Simulation summary

HSE06 gives monoclinic Mn$_3$Sb(PO$_4$)$_4$ [Pm, #6] a calculated energy band gap of 1.25 eV. r2SCAN predicts that trigonal Sr$_5$Nb$_4$O$_{15}$ (strontium niobium oxide) [P$\bar{3}$c1, #165] has a calculated energy band gap of 3.42 eV. In the lab, Sr5Nb4O15 (P-3c1) shows a band gap of 4.04 eV (powder, diffuse reflectance onset). HSE06 gives trigonal intermetallic PdNiCuIn$_2$ [P3m1, #156] a calculated energy band gap of 0.00 eV. optB88-vdW gives orthorhombic LiEuPSe$_4$ [Ama2, #40] a calculated energy band gap of 0.06 eV. In the lab, it shows a band gap of 2.0 eV. HSE06 predicts that monoclinic Cs$_2$PO$_4$ [P2$_1$/m, #11] has a calculated energy band gap of 1.24 eV. r2SCAN predicts that monoclinic La$_4$RhO$_7$ (lanthanum rhodium oxide) [C2/m, #12] has a calculated energy band gap of 0.00 eV. HSEsol+SOC predicts that trigonal intermetallic RuCoAg$_2$Al$_6$ [P3m1, #156] (biaxial ε$_∥$ = -2.4%, (10$\bar{1}$0) plane) has a calculated energy band gap of 0.00 eV. r2SCAN predicts that Ca2Ir3GaGe4 [P-4m2] has a calculated energy band gap of 0.00 eV. HSE06 gives rhombohedral MnSnF$_6$ (manganese tin fluoride) [R$\bar{3}$, #148] a calculated energy band gap of 4.11 eV. LAK predicts that hexagonal Ti$_4$AlGeC$_2$ [P$\bar{6}$m2, #187] has a calculated energy band gap of 0.00 eV. HSE06 gives rhombohedral CdIn$_2$SiO$_6$ [R3, #146] a calculated energy band gap of 3.02 eV. an optimally tuned hybrid with spin-orbit coupling predicts that orthorhombic Ba$_2$YInTe$_5$ (barium yttrium indium telluride) [Cmc2$_1$, #36] (structure from r2SCAN with the rVV10 vdW correction) has a calculated energy band gap of 1.63 eV. In the lab, it shows a band gap of 1.36 eV (powder, diffuse reflectance).